Calculated properties

Within LAK, Ba₂Mg₆SiGe₂ [No. 38] is found to have a D(E) averaged from about 0.4 eV below to about 0.4 eV above EF of 0.332 states/eV per atom and a mixing energy relative to Ba₂Mg₆Ge₃ and Ba₂Mg₆Si₃ in the P6̄2m structure of 0.103 meV/atom.
Within mBEEF, Cr₄ZrSe₈ [No. 164] (lattice parameters set to Cr₄TiSe₈ values) is found to have a D(E) averaged from about 0.4 eV below to about 0.4 eV above EF of 0.274 states/eV per atom, a near-EF spin polarization of 51.17 % and a largest atomic spin magnetic moment of 3.049 μ_B.
La₃Sb [No. 221] was studied in DFT-HSE06, where its D(E) averaged from about 0.4 eV below to about 0.4 eV above EF equals 0.957 states/eV per atom.
UPdAs₂ [No. 129] was studied in LDA (VWN), where its D(E) averaged from about 0.4 eV below to about 0.4 eV above EF equals 1.557 states/eV per atom and its largest atomic spin magnetic moment equals 1.255 μ_B. Measurements on UPdAs2 (P4/nmm) find an ordered moment of 1.69 μB (for U, at 8.7 K, by neutron diffraction).
SrCaBi₆ [No. 123] was studied in LAK (remark: doubtful), where its D(E) averaged from about 0.4 eV below to about 0.4 eV above EF equals 0.521 states/eV per atom.
VCrN [No. 157] (superlattice with 1/1 periodicity) was studied in DFT-r2SCAN, where its D(E) averaged from about 0.4 eV below to about 0.4 eV above EF equals 0.869 states/eV per atom.
A neutral Cr-on-Nb antisite in CrNbCN [P4/mmm] (32-atom cell) was studied in DFT-HSE06, where its D(E) averaged from about 0.4 eV below to about 0.4 eV above EF equals 0.270 states/eV per atom, its near-EF spin polarization equals -3.10 %, its total spin magnetic moment of the cell equals 2.086 μ_B and its largest atomic spin magnetic moment equals 2.684 μ_B.
Vanadium on the Nb site (site 1 of 3) in Nb₃MoAl₂C₂ [No. 156] (1 in every 12 substituted) was studied in DFT-HSE06, where its D(E) averaged from about 0.4 eV below to about 0.4 eV above EF equals 0.309 states/eV per atom.
Co on the Ni site (Co(Ni)) in MgNi₂ [No. 227] (1 in every 16 substituted) was studied in DFT-r2SCAN, where its D(E) averaged from about 0.4 eV below to about 0.4 eV above EF equals 0.828 states/eV per atom, its near-EF spin polarization equals -26.94 % and its largest atomic spin magnetic moment equals 1.774 μ_B.
Se on the S site (Se(S)) (next to 6 Y) in SrY₂S₃ [No. 164] (1 in every 12 substituted) was studied in r2SCAN+SOC, where its D(E) averaged from about 0.4 eV below to about 0.4 eV above EF equals 0.312 states/eV per atom.
Within DFT-r2SCAN, Cl on the O site (Cl(O)) in La₃SnO [No. 166] (1 in every 7 substituted) is found to have a D(E) averaged from about 0.4 eV below to about 0.4 eV above EF of 0.915 states/eV per atom.
Ta3CSe3 [R-3] was studied in HSE06+D3(BJ), where its D(E) averaged from about 0.4 eV below to about 0.4 eV above EF equals 0.274 states/eV per atom.
Within optB86b-vdW, a neutral La vacancy (next to 6 B, 2 La and 12 Ni) in LaNi3GaB [P-31m] (36-atom cell) is found to have a D(E) averaged from about 0.4 eV below to about 0.4 eV above EF of 0.491 states/eV per atom.
Within DFT-HSE06, Pt3Se4 [R-3m] is found to have a D(E) averaged from about 0.4 eV below to about 0.4 eV above EF of 0.264 states/eV per atom.
The neutral Sb vacancy (V(Sb)) in SrPtSb [No. 187] (24-atom simulation cell) was studied in DFT-PBEsol, where its D(E) averaged from about 0.4 eV below to about 0.4 eV above EF equals 0.518 states/eV per atom.
Ag₂V₃S₆Te [No. 189] was studied in DFT-PBEsol, where its D(E) averaged from about 0.4 eV below to about 0.4 eV above EF equals 0.434 states/eV per atom.
The neutral Co vacancy (V(Co)) in MgCoNi₂C [No. 123] (30-atom simulation cell) was studied in BEEF-vdW, where its D(E) averaged from about 0.4 eV below to about 0.4 eV above EF equals 0.618 states/eV per atom.
Within DFT-HSE06, CeSi2 [I41/amd] is found to have a D(E) averaged from about 0.4 eV below to about 0.4 eV above EF of 0.931 states/eV per atom.
Within HSEsol+SOC, BaSr₃Ni₄Si₄ [No. 107] is found to have a D(E) averaged from about 0.4 eV below to about 0.4 eV above EF of 0.504 states/eV per atom.
CaY₂GaO [No. 123] was studied in optB88-vdW, where its D(E) averaged from about 0.4 eV below to about 0.4 eV above EF equals 0.430 states/eV per atom.
Ag on the Ru site (Ag(Ru)) (13-fold site) in Ti₂Ta₂NbRu₅ [No. 123] (1 in every 20 substituted) was studied in DFT-r2SCAN, where its D(E) averaged from about 0.4 eV below to about 0.4 eV above EF equals 0.517 states/eV per atom.
L12 CrPt3 [Pm-3m] was studied in rSCAN, where its D(E) averaged from about 0.4 eV below to about 0.4 eV above EF equals 1.076 states/eV per atom, its near-EF spin polarization equals 49.98 % and its largest atomic spin magnetic moment equals 3.216 μ_B. In the lab, it shows an ordered moment of 2.22 μB (for Cr, 300 K, ordered alloy).
Te on the S site (Te(S)) (next to 1 Ta and 2 V) in Ta₂WVS₈ [No. 25] (1 in every 16 substituted) was studied in rVV10, where its D(E) averaged from about 0.4 eV below to about 0.4 eV above EF equals 0.443 states/eV per atom, its near-EF spin polarization equals -8.39 %, its total spin magnetic moment of the cell equals 3.437 μ_B and its largest atomic spin magnetic moment equals 1.047 μ_B.
Mg₂CuAgAl₂ [No. 12] was studied in optB86b-vdW, where its D(E) averaged from about 0.4 eV below to about 0.4 eV above EF equals 0.273 states/eV per atom.